Within a learned potential, harmonic, at constant volume, without any electrons' part, on a structure that the potential relaxed and DFT didn't, Dy3GaO6 in Cmc21 is found to have a lattice specific heat Cv at 298 K (harmonic phonons, ML potential) of 199 J/(mol K). Within DFT (r2SCAN), monoclinic SnNiLa in C2/m, monoclinic is found to have an E_above_hull of 14 meV/atom, a cohesion energy of 4.58 eV per atom, an electronic DOS g(EF) of 0.71 per eV per atom, a bare Sommerfeld coefficient of 5.04 mJ/(mol K²), a crystal density of 7.49 g cm⁻³ and a formation energy E_f calculated with spin–orbit coupling (SOC) of -0.638 eV per atom. In the lab, SnNiLa (Pnma) shows a Sommerfeld coefficient of 11.4 mJ/(mol K²) (at low temperatures, from the heat capacity). WVSSe2Te in P3m1 (on the lattice of WMoSSe2Te) was studied in PBEsol+DMFT, where its Sommerfeld coefficient γ equals 17.580 mJ/(mol K²). Within DFT (r2SCAN), orthorhombic Al5Ir3La2 in Ibam, orthorhombic is found to have an E_above_hull of 32 meV/atom, a cohesion energy of 5.60 eV per atom, an electronic DOS g(EF) of 0.50 per eV per atom, a bare Sommerfeld coefficient of 11.7 mJ/(mol K²), a crystal density of 8.60 g cm⁻³ and a formation energy E_f calculated with spin–orbit coupling (SOC) of -0.874 eV per atom. a-Fe71B23C6 was studied in DFT (r2SCAN) (remark: a learned potential made the glass), where its phonon entropy Sph (T = 300 K) equals 2.73 k_B per atom and its zero-point energy (ZPE) equals 54.5 meV/atom. hexagonal Fe3Ta4 in P6/mmm, hexagonal was studied in DFT (r2SCAN), where its E_above_hull equals 17 meV/atom, its cohesion energy equals 6.61 eV per atom, its electronic DOS g(EF) equals 0.72 per eV per atom, its bare Sommerfeld coefficient equals 11.97 mJ/(mol K²), its crystal density equals 14.12 g cm⁻³ and its formation energy E_f calculated with spin–orbit coupling (SOC) equals -0.073 eV per atom. PtSn2 co-doped with Fe (1 of 7 Pt sites) and In (3 of 14 Sn sites) was studied in DFT (r2SCAN), where its relative volume of formation equals -3.94 %, its ΔHf equals -0.468 eV/atom and its energy relative to competing phases equals -0.00073 eV/atom. hexagonal Ni7Pt in P-6m2, hexagonal was studied in PBEsol+DMFT, where its Sommerfeld coefficient γ equals 136.80 mJ/(mol K²). stannite SnHgCu2Te4 was studied in r2SCAN+rVV10, harmonic, at constant volume, where its r²SCAN-calculated harmonic lattice heat capacity Cv at 298 K equals 193.6 J/(mol K). Within PBEsol+DMFT, Ru2Si3 in I4/mmm (on the lattice of Ru2Al3) is found to have a Sommerfeld coefficient γ of 14.085 mJ/(mol K²). Within DFT (r2SCAN), monoclinic Mn8TaZr3 in Cm, monoclinic is found to have an E_above_hull of 47 meV/atom, a cohesion energy of 4.34 eV per atom, an electronic DOS g(EF) of 0.73 per eV per atom, a bare Sommerfeld coefficient of 20.6 mJ/(mol K²), a crystal density of 7.75 g cm⁻³ and a formation energy E_f calculated with spin–orbit coupling (SOC) of -0.104 eV per atom. Within r2SCAN+U, NiUO4 in Imma is found to have an isochoric molar heat capacity at 50 K of 19.2 J/(mol K), an isochoric molar heat capacity at 100 K of 52.8 J/(mol K), an isochoric molar heat capacity at 200 K of 98.4 J/(mol K), an isochoric molar heat capacity at 298 K of 119.4 J/(mol K), an isochoric molar heat capacity at 600 K of 140.4 J/(mol K) and an isochoric molar heat capacity at 1000 K of 146.4 J/(mol K). rhombohedral GaRh2Y4 in R-3m, rhombohedral was studied in DFT (r2SCAN), where its E_above_hull equals 85 meV/atom, its cohesion energy equals 4.99 eV per atom, its electronic DOS g(EF) equals 0.56 per eV per atom, its bare Sommerfeld coefficient equals 9.24 mJ/(mol K²) and its crystal density equals 6.42 g cm⁻³. orthorhombic GaV3C in Cmcm, orthorhombic was studied in DFT (r2SCAN), where its E_above_hull equals 15 meV/atom, its cohesion energy equals 5.38 eV per atom, its electronic DOS g(EF) equals 0.54 per eV per atom, its bare Sommerfeld coefficient equals 6.40 mJ/(mol K²) and its crystal density equals 6.49 g cm⁻³. Ba3YInSb4 in Pnma was studied in PET-MAD, harmonic, at constant volume, on a structure that the potential relaxed and DFT didn't, where its lattice specific heat Cv at 298 K (harmonic phonons, ML potential) equals 220.5 J/(mol K). Within DFT (r2SCAN), BaCu2P4 in Fddd is found to have an E_above_hull of 0.0 meV/atom, a cohesion energy of 3.92 eV per atom, an electronic DOS g(EF) of 0.11 per eV per atom, a bare Sommerfeld coefficient of 1.75 mJ/(mol K²) and a crystal density of 4.91 g cm⁻³. Within DFT (r2SCAN), tetragonal Bi2Ba2O5 in P4/mmm, tetragonal is found to have an E_above_hull of 94 meV/atom, a cohesion energy of 4.54 eV per atom, an electronic DOS g(EF) of 0.05 per eV per atom, a bare Sommerfeld coefficient of 1.08 mJ/(mol K²), a crystal density of 7.90 g cm⁻³ and a formation energy E_f calculated with spin–orbit coupling (SOC) of -1.905 eV per atom. Zr6FeTe2 in P-62m was studied in DFT (r2SCAN), where its E_above_hull equals 0.0 meV/atom, its cohesion energy equals 5.36 eV per atom, its electronic DOS g(EF) equals 0.59 per eV per atom, its bare Sommerfeld coefficient equals 12.42 mJ/(mol K²), its crystal density equals 7.42 g cm⁻³ and its formation energy E_f calculated with spin–orbit coupling (SOC) equals -0.545 eV per atom. Within r2SCAN+rVV10, NaCl-type mercury polonide (HgPo) is found to have an E_above_hull of 56 meV/atom, a cohesion energy of 1.58 eV per atom, an electronic DOS g(EF) of 0.60 per eV per atom, a bare Sommerfeld coefficient of 2.82 mJ/(mol K²), a crystal density of 11.41 g cm⁻³ and a formation energy E_f calculated with spin–orbit coupling (SOC) of -0.031 eV per atom. As measured, it has a density of 11.1 g/cm³ (halite type). hexagonal Mn6LuGe6 in P6/mmm, hexagonal was studied in DFT (r2SCAN), where its E_above_hull equals 2 meV/atom, its cohesion energy equals 3.90 eV per atom, its electronic DOS g(EF) equals 0.24 per eV per atom, its bare Sommerfeld coefficient equals 7.3 mJ/(mol K²) and its crystal density equals 8.37 g cm⁻³. Within DFT (r2SCAN), La2GaGe in P21/m is found to have an E_above_hull of 25 meV/atom, a cohesion energy of 4.51 eV per atom, an electronic DOS g(EF) of 0.35 per eV per atom, a bare Sommerfeld coefficient of 3.28 mJ/(mol K²) and a crystal density of 6.33 g cm⁻³. orthorhombic Pt3Ni3Mn2 in Pmmm, orthorhombic was studied in DFT (r2SCAN), where its E_above_hull equals 20 meV/atom, its cohesion energy equals 5.09 eV per atom, its electronic DOS g(EF) equals 0.52 per eV per atom, its bare Sommerfeld coefficient equals 9.76 mJ/(mol K²), its crystal density equals 13.7 g cm⁻³ and its formation energy E_f calculated with spin–orbit coupling (SOC) equals -0.396 eV per atom. 1T-vanadium ditelluride (VTe2) was studied in PBEsol+DMFT, where its Sommerfeld coefficient γ equals 15.324 mJ/(mol K²). Fe5Rh3 in Im-3m was studied in DFT (r2SCAN), where its E_above_hull equals 0.0 meV/atom, its cohesion energy equals 5.17 eV per atom, its electronic DOS g(EF) equals 0.27 per eV per atom, its bare Sommerfeld coefficient equals 5.12 mJ/(mol K²) and its crystal density equals 9.35 g cm⁻³. Within DFT (r2SCAN), Al5C3N in P63mc is found to have an isochoric molar heat capacity at 50 K of 5.4 J/(mol K), an isochoric molar heat capacity at 100 K of 35.1 J/(mol K), an isochoric molar heat capacity at 200 K of 100.8 J/(mol K), an isochoric molar heat capacity at 298 K of 144.9 J/(mol K), an isochoric molar heat capacity at 600 K of 198.0 J/(mol K) and an isochoric molar heat capacity at 1000 K of 214.2 J/(mol K). orthorhombic Au3Ag2Mg in Cmmm, orthorhombic was studied in DFT (r2SCAN), where its E_above_hull equals 14 meV/atom, its cohesion energy equals 3.22 eV per atom, its electronic DOS g(EF) equals 0.28 per eV per atom, its bare Sommerfeld coefficient equals 3.90 mJ/(mol K²), its crystal density equals 13.27 g cm⁻³ and its formation energy E_f calculated with spin–orbit coupling (SOC) equals -0.263 eV per atom. Within DFT (r2SCAN), orthorhombic Pt3NaO6 in Cmmm, orthorhombic is found to have an E_above_hull of 0.0 meV/atom, a cohesion energy of 4.38 eV per atom, an electronic DOS g(EF) of 0.16 per eV per atom, a bare Sommerfeld coefficient of 3.7 mJ/(mol K²), a crystal density of 10.12 g cm⁻³ and a formation energy E_f calculated with spin–orbit coupling (SOC) of -0.880 eV per atom. Within DFT (r2SCAN), NaCl-type silver chloride (AgCl) is found to have a directionally averaged linear coefficient of thermal expansion (CTE) at 300 K of 26.70 ppm/K, an overall Grueneisen parameter (T = 300 K) of 2.158, a heat capacity Cp at 300 K of 51.24 J/(mol K) and an entropy at 298.15 K of 95.50 J/(mol K). Experiment gives it a linear thermal expansion coefficient of 30.01 10⁻⁶/K (298 K), a Grüneisen parameter of 2.12 (derived from expansion, compressibility and heat capacity), a heat capacity of 50.79 J/(mol K) (298 K) and a standard entropy of 96.25 J/(mol K) (chlorargyrite, 298 K). Within PBEsol+DMFT, TiNb2Co6Ga3 in Immm is found to have a Sommerfeld coefficient γ of 81.84 mJ/(mol K²). Within DFT (r2SCAN), trigonal MgBiIO6 in P312, trigonal is found to have a S_vib at 50 K of 15.3 J/(mol K), a S_vib at 100 K of 47.7 J/(mol K), a S_vib at 200 K of 114.3 J/(mol K), a S_vib at 298 K of 174.6 J/(mol K), a S_vib at 600 K of 307.8 J/(mol K) and a S_vib at 1000 K of 416.7 J/(mol K). cubic RhRu3 in Pm-3m, cubic was studied in DFT-PBEsol, where its directionally averaged linear coefficient of thermal expansion (CTE) at 300 K equals 7.476 ppm/K, its overall Grueneisen parameter (T = 300 K) equals 2.508, its heat capacity Cp at 300 K equals 98.20 J/(mol K) and its entropy at 298.15 K equals 122.24 J/(mol K). Within DFT (r2SCAN), tetragonal BiInPd6 in P4/mmm, tetragonal is found to have an E_above_hull of 0.0 meV/atom, a cohesion energy of 4.05 eV per atom, an electronic DOS g(EF) of 0.16 per eV per atom, a bare Sommerfeld coefficient of 2.96 mJ/(mol K²), a crystal density of 12.07 g cm⁻³ and a formation energy E_f calculated with spin–orbit coupling (SOC) of -0.359 eV per atom.